| compound | space group | system | method | result | observed |
|---|---|---|---|---|---|
| orthorhombic ScZr$_2$NiIr$_2$Al$_3$ | No. 38 | - | r2SCAN | Fermi-level density of states g(E$_F$) in the presence of SOC 0.59 per eV per atom; atomisation energy per atom including spin-orbit effects 5.71 eV per atom | - |
| orthorhombic LiPrGe$_2$(001) | No. 62 | Ge-terminated, with Pr beneath | r2SCAN | E$_{surf}$ 1.05 J/m2 | - |
| orthorhombic GdCoC$_2$ | No. 38 | - | r2SCAN | heat of formation -0.33 eV per atom | - |
| orthorhombic Hf$_2$GaAl | No. 38 | - | r2SCAN | interband part of Im ε(ω) at a photon energy of 3 eV 13; interband part of Im ε(ω) at a photon energy of 5 eV 12 | - |
| Ca2RhZn6 | P-3m1 | - | r2SCAN | ρλ along the worst axis 15.6 ×10⁻¹⁶ Ω m² | - |
| YC$_2$/SiGe (001) Schottky contact | - | - | r2SCAN | specific interface energy γ$_i$ -0.16 J/m2 | - |
| tetragonal SrNi$_4$Sn$_2$ | No. 140 | neutral Ni vacancy, under nickel-rich conditions | r2SCAN | ΔE$_f$ without atomic relaxation 0.62 eV; net moment change 0.0 μB | - |
| tetragonal Ti$_2$CrMnIr$_2$Al$_2$ | No. 115 | - | r2SCAN | K/μ 1.56; longitudinal sound velocity 6.25 km s⁻¹; shear wave velocity 3.67 km s⁻¹; average sound speed v$_{avg}$ 4.07 km s⁻¹; characteristic Debye temperature Θ 505 K; lower limit of lattice thermal conductivity 1.3 W/(m K) | - |
| monoclinic PdSeO$_3$ (palladium(II) selenite) | No. 11 | - | HSE06 | calculated energy band gap 2.84 eV | PdSeO3 (P21/m): optical gap 2.71 eV (nanostructure, 2 layers, UV-vis absorption) |
| orthorhombic Nb$_2$Mn$_2$FeSi | No. 63 | - | r2SCAN | average energy of a set of vacancies 2.82 eV | - |
| orthorhombic SrPt$_3$O$_6$ | No. 65 | - | r2SCAN | bulk modulus 201 GPa | - |
| monoclinic Sr$_2$AcRuO$_6$ | No. 14 | - | r2SCAN | average QTAIM charge of Sr 1.61 e; average QTAIM charge of Ac 2.21 e; average QTAIM charge of Ru 2.15 e; average QTAIM charge of O -1.26 e | - |